Simulation summary

At the rev-vdW-DF2 level, a sheet of InSbSe [Cm] (1 layer) (remark: doubtful) shows a surface electron affinity (EA) of 4.02 eV.
At the MACE-MPA-0 (machine-learned potential) level, ZrGaAl2 intermetallic [I4/mmm] (pressure: 5 GPa) shows a lowest zone-center optical phonon frequency (negative if imaginary) of 78.23 cm⁻¹.
According to r2SCAN+rVV10, Pd2PtSe6 (palladium platinum selenide) [C2/m] has a bulk modulus divided by modulus of rigidity of 2.11, a longitudinal sound velocity v_L of 2.86 km s⁻¹, a transverse sound velocity of 1.54 km s⁻¹, an average sound velocity of 1.72 km s⁻¹, a T_D of 182 K and a κ_ph,min of 0.42 W/mK.
At the r2SCAN+rVV10 shifted to the HSE06 gap level, Ba3Ag2Te4 (barium silver telluride) [C2/m] shows a n (λ = 589 nm, E at 20° to c) of 2.91, a real part of the refractive index for E ∥ b at 589 nm of 2.99 and a refractive index at 589 nm in a direction 14° from the a axis of 3.05.
At the r²SCAN level, Ti5CN4 [R-3m] shows a hyperbolic window width of 0.00 eV and a mean interband ε″ (800–2500 nm) of 12.
According to HSE06 + spin-orbit coupling, n-type conduction in barium aluminosilicate (BaAl2Si2O8) [P21/c] has a Seebeck coefficient at 600 K and a carrier concentration of 1e+18 cm⁻³ of -486 μV K⁻¹, a Seebeck coefficient at 600 K and a carrier concentration of 1e+19 cm⁻³ of -291 μV K⁻¹ and a Seebeck coefficient at 600 K and a carrier concentration of 1e+20 cm⁻³ of -118 μV K⁻¹.
According to r2SCAN with HSE06 band edges, substitutional titanium on the niobium site in double perovskite Sr2DyNbO6 (remark: further charges may be stable) has a ZPL of the conduction-band-to-defect transition (initial charge state 0) of 3.65 eV, a structural relaxation energy after a defect of charge 0 captures an electron of 1.21 eV, a mean phonon energy E_ph for capture of an electron by the 0 charge state of 54 meV, a lower bound on the electron–phonon coupling strength (Huang–Rhys S) for electron capture at defect charge 0 of 22.3, a classical nonradiative multiphonon (NMP) barrier for electron capture in charge state 0 of 1.23 eV and an emission maximum assuming radiative electron capture by a center of charge 0 of 2.44 eV.
According to r2SCAN+rVV10 shifted to the HSE06 gap, Hg3PI3 [Pm] has a calculated absorption onset energy minus bandgap of 0.03 eV, a direct absorption edge (α = 10 μm⁻¹) of 2.36 eV, an α_direct at λ = 589 nm of 6.3 per μm and a photovoltaic efficiency limit of a 0.5 μm film from direct optical transitions of 28.9 %.
According to r²SCAN, Mn2Pt4Cu3 [C2/m] has a compression modulus of 189 GPa.
At the GW (G0W0@HSE06) level, Ag4Zn7In4SnTe16 [I-4] (start: HSE06) shows a calculated energy gap of 0.74 eV.
According to r²SCAN, Al2SnO4 (aluminum tin oxide) [Ama2] (remark: signs depend on the cell's orientation) has a piezoelectric stress coefficient e15 of 0.59 C/m², a piezoelectric stress coefficient e24 of 0.71 C/m², a piezoelectric stress coefficient e31 of 0.60 C/m², a piezoelectric stress coefficient e32 of 0.84 C/m² and a piezoelectric stress coefficient e33 of 0.38 C/m².
At the r²SCAN level, strontium orthostannate (Sr2SnO4) [P42/ncm] shows a calculated minimum vertical band gap of 3.572 eV. In experiments on Sr2SnO4 (Cmce), the optical gap is 4.6 eV (roughly, at an unstated temperature, by optical absorption).
At the r²SCAN level, Tb4IrIn intermetallic [F-43m] shows a density of states at the Fermi level with spin-orbit coupling of 0.57 per eV per atom.
At the HSE level, titania (TiO2) [Pbcn] shows a static dielectric constant ε_0 of 272.4. Measurements on TiO2 (rutile, P42/mnm) find a static permittivity of 173 (single crystal, along the principal crystal axis).
At the r²SCAN level, LaY2Pt2 intermetallic [P4/mbm] shows a La 5d PDOS at E_F (states/eV/La atom) of 1.38, a La 4f PDOS at E_F (states/eV/La atom) of 0.14, an Y 4d PDOS at E_F (states/eV/Y atom) of 0.91 and a Pt 5d PDOS at E_F (states/eV/Pt atom) of 0.15.
According to r²SCAN, SrSnV2O8 (strontium tin vanadium oxide) [C2/c] has a dimensionless Fröhlich coupling strength for electrons of 5.23, a conduction-band polaron binding energy of 310 meV, a Fröhlich polaron coupling constant for holes of 6.07 and a mean energy of the longitudinal polar phonons of 55 meV.